- CuGaSe2 (space group P-4m2): PET-OMAD-S+D3(BJ) (machine-learned potential) mean atomic volume 20.8 A^3/atom [measured: CuGaSe2 (I-42d): volume 21.76 Å³/atom (293 K, diffraction)]